Task: estimate the r2SCAN result for Pd5Ba2Ge3 (Ibam).
Answer: energy above the ground-state hull 62 meV per atom, cohesive energy 4.27 eV/atom, DOS at EF 0.58 per eV per atom, unenhanced Sommerfeld coefficient γ 13.6 mJ/(mol K²) and D_calc 8.04 g/cc

Q: What does r2SCAN give for Ga3MnNb2 (R-3m)?
A: The energy above the ground-state hull is 13 meV per atom, the cohesive energy is 4.45 eV/atom, the DOS at EF is 0.40 per eV per atom, the unenhanced Sommerfeld coefficient γ is 5.64 mJ/(mol K²) and the D_calc is 8.18 g/cc.

Q: What does r2SCAN give for AlCuSeS (I212121)?
A: The lattice vibrational entropy at 50 K is 13.2 J/(mol K), the lattice vibrational entropy at 100 K is 40.0 J/(mol K), the lattice vibrational entropy at 200 K is 86.0 J/(mol K), the lattice vibrational entropy at 298 K is 119.6 J/(mol K), the lattice vibrational entropy at 600 K is 185.2 J/(mol K) and the lattice vibrational entropy at 1000 K is 235.2 J/(mol K).

Q: What does r2SCAN+rVV10 give for 1T-PtS2?
A: The density ρ at room temperature is 7.59 g/cc, the static bulk modulus B0 is 24 GPa, the incompressibility at 0 K is 23 GPa, the incompressibility at room temperature is 21 GPa, the heat capacity at constant pressure (T = 300 K) is 65.7 J/(mol K) and the gravimetric heat capacity (T = 300 K) is 0.253 J/g·K.
In experiments on it, the density is 7.66 g/cm³ (hexagonal, powder) and the heat capacity is 15.75 cal/(mol K) (298 K).

Q: What does r2SCAN give for IrY5Ge2 (Pnma)?
A: The energy above the ground-state hull is 10 meV per atom, the cohesive energy is 5.32 eV/atom, the DOS at EF is 0.73 per eV per atom, the unenhanced Sommerfeld coefficient γ is 13.84 mJ/(mol K²), the D_calc is 6.50 g/cc and the SOC-corrected formation energy is -0.885 eV/atom.

Q: What does r2SCAN give for HfCo2Ir (P4/mmm)?
A: The energy above the ground-state hull is 138 meV per atom, the cohesive energy is 6.12 eV/atom, the DOS at EF is 0.66 per eV per atom, the unenhanced Sommerfeld coefficient γ is 6.20 mJ/(mol K²), the D_calc is 14.46 g/cc and the SOC-corrected formation energy is -0.385 eV/atom.

Task: estimate the PBEsol+DMFT result for a VNb2Ti(110) slab (F-43m) (9.0 Å thick).
Answer: Sommerfeld constant 30.148 mJ/(mol K²)

Task: estimate the r2SCAN result for Sn3Nb2Sc4N3 (C2/c).
Answer: energy above the ground-state hull 93 meV per atom, cohesive energy 5.61 eV/atom, DOS at EF 0.37 per eV per atom, unenhanced Sommerfeld coefficient γ 10.4 mJ/(mol K²), D_calc 6.47 g/cc and SOC-corrected formation energy -1.185 eV/atom

Q: What does PBEsol+DMFT at 600 K with a fixed double counting give for CoYGe (P4/nmm) (double counting: fixed, bands: pbesol, kelvin: 600)?
A: The magnetic-ion PDOS normalized to the total DOS at the poorer DMFT gap edge (0 when the gap is absent or determined by a wide band) is 0.00 % and the electronic heat capacity coefficient by DMFT is 15.9 mJ/(mol K²).
Experiment gives CoYGe (Pnma) a Sommerfeld coefficient of 6.6 mJ/(mol K²) (below 10 K, from the specific heat, on a single crystal).

Task: estimate the PBEsol result for CdTa3 (Cmmm).
Answer: lowest zone-centre optic mode frequency (negative when imaginary) 41.99 cm-1, average linear thermal expansion coefficient at room temperature 8.595 ppm/K, mode-averaged Grüneisen parameter at room temperature 1.894, heat capacity at room temperature under constant pressure 100.72 J/(mol K) and S(298.15 K) 162.24 J/(mol K)

Task: estimate the r2SCAN result for InPd8Ge2 (Immm).
Answer: energy above the ground-state hull 33 meV per atom, cohesive energy 4.37 eV/atom, DOS at EF 0.31 per eV per atom, unenhanced Sommerfeld coefficient γ 7.9 mJ/(mol K²) and D_calc 10.77 g/cc

Q: What does r2SCAN give for Al2Mn5SiB2 (P4/mbm)?
A: The energy above the ground-state hull is 130 meV per atom, the cohesive energy is 4.30 eV/atom, the DOS at EF is 0.42 per eV per atom, the unenhanced Sommerfeld coefficient γ is 9.9 mJ/(mol K²) and the D_calc is 5.88 g/cc.

Q: What does r2SCAN give for Pt3Ni2Co3 (Immm)?
A: The energy above the ground-state hull is 28 meV per atom, the cohesive energy is 5.17 eV/atom, the DOS at EF is 0.74 per eV per atom, the unenhanced Sommerfeld coefficient γ is 13.92 mJ/(mol K²), the D_calc is 14.36 g/cc and the SOC-corrected formation energy is -0.092 eV/atom.

Task: estimate the PBEsol+DMFT result for a L12 Rh3Sc(111) slab (4.5 Å thick).
Answer: Sommerfeld constant 17.032 mJ/(mol K²)

Task: estimate the r2SCAN result for SrNi10P6 (Pnma).
Answer: energy above the ground-state hull 3 meV per atom, cohesive energy 4.71 eV/atom, DOS at EF 0.49 per eV per atom, unenhanced Sommerfeld coefficient γ 19.5 mJ/(mol K²) and D_calc 6.47 g/cc

Q: What does r2SCAN give for ZrPdPtAl (F-43m)?
A: The energy above the ground-state hull is 88 meV per atom, the cohesive energy is 5.74 eV/atom, the DOS at EF is 0.57 per eV per atom, the unenhanced Sommerfeld coefficient γ is 5.36 mJ/(mol K²), the D_calc is 10.47 g/cc and the SOC-corrected formation energy is -0.968 eV/atom.

Q: What does PBEsol+DMFT give for FeZn6 (Fm-3m) (+2% biaxial strain in the (111) plane)?
A: The Sommerfeld constant is 14.637 mJ/(mol K²).

Q: What does r2SCAN give for Co6Ta7 (R-3m)?
A: The Cv(50 K) is 90 J/(mol K), the Cv(100 K) is 207 J/(mol K), the Cv(200 K) is 285 J/(mol K), the Cv(298 K) is 306 J/(mol K), the Cv(600 K) is 320 J/(mol K) and the Cv(1000 K) is 322 J/(mol K).

Task: estimate the r2SCAN result for Ho2Cu(SO4)2(TeO3)2 (P-1).
Answer: Cv(50 K) 76 J/(mol K), Cv(100 K) 178 J/(mol K), Cv(200 K) 298 J/(mol K), Cv(298 K) 370 J/(mol K), Cv(600 K) 466 J/(mol K) and Cv(1000 K) 500 J/(mol K)

Task: estimate the r2SCAN result for ordered ScTiGe0.5Si0.5 (P4mm).
Answer: energy above the ground-state hull 0.0 meV per atom, cohesive energy 5.10 eV/atom, DOS at EF 0.44 per eV per atom, unenhanced Sommerfeld coefficient γ 3.09 mJ/(mol K²) and D_calc 4.31 g/cc

Task: estimate the r2SCAN result for Yb2PtB2O6 (P-1).
Answer: energy above the ground-state hull 279 meV per atom, cohesive energy 6.14 eV/atom, DOS at EF 0.66 per eV per atom, unenhanced Sommerfeld coefficient γ 16.9 mJ/(mol K²), D_calc 8.15 g/cc and SOC-corrected formation energy -2.594 eV/atom

Q: What does r2SCAN give for TiZrMg (Cmcm)?
A: The energy above the ground-state hull is 53 meV per atom, the cohesive energy is 3.99 eV/atom, the DOS at EF is 0.64 per eV per atom, the unenhanced Sommerfeld coefficient γ is 4.50 mJ/(mol K²) and the D_calc is 4.27 g/cc.

Q: What does r2SCAN+rVV10 give for AgVP2S6 (P2/c)?
A: The Cv(50 K) is 58 J/(mol K), the Cv(100 K) is 119 J/(mol K), the Cv(200 K) is 185 J/(mol K), the Cv(298 K) is 213 J/(mol K), the Cv(600 K) is 239 J/(mol K) and the Cv(1000 K) is 245 J/(mol K).

Q: What does PBEsol+DMFT give for Hf5MnFe4 (P4/mmm)?
A: The Sommerfeld constant is 22.10 mJ/(mol K²).